[r2SCAN+rVV10] InSiTe3 (space group C2/m): shear modulus = 14.8 GPa, Young's modulus = 37.3 GPa, Poisson ratio = 0.26, density = 5.52 g/cm³, hydrostatic bulk modulus = 22.3 GPa, universal anisotropy index = 3.6
[r2SCAN+rVV10] rhombohedral Bi2Te3 (space group R-3m): shear modulus = 18 GPa, Young's modulus = 45 GPa [experiment: shear modulus = 18 GPa (polycrystal, 300 K, resonant ultrasound), Young's modulus = 32.4 GPa (single crystal, bulk, nanoindentation)]
[r2SCAN] PdF2 (space group I4/m): shear modulus = 8 GPa, Young's modulus = 22 GPa
[r2SCAN] AsCaO3 (space group P-1): shear modulus = 30.7 GPa, Young's modulus = 78.3 GPa, Poisson ratio = 0.28, density = 3.74 g/cm³, hydrostatic bulk modulus = 55.8 GPa, universal anisotropy index = 1.0
[r2SCAN] ZnAlGe5P3 (space group Imm2): shear modulus = 51 GPa, Young's modulus = 127 GPa
[r2SCAN+U] GaLi2Mn3O8 (space group C2/m): shear modulus = 74.4 GPa, Young's modulus = 189 GPa, Poisson ratio = 0.27, density = 4.47 g/cm³, hydrostatic bulk modulus = 136 GPa, universal anisotropy index = 0.55
[r2SCAN+U] Cr4MgMnO8 (space group F-43m): shear modulus = 71 GPa, Young's modulus = 188 GPa
[r2SCAN] Sc3IrIn3Ge2 (space group P-62m): shear modulus = 56.6 GPa, Young's modulus = 143 GPa, Poisson ratio = 0.26, density = 7.55 g/cm³, hydrostatic bulk modulus = 98.8 GPa, universal anisotropy index = 0.09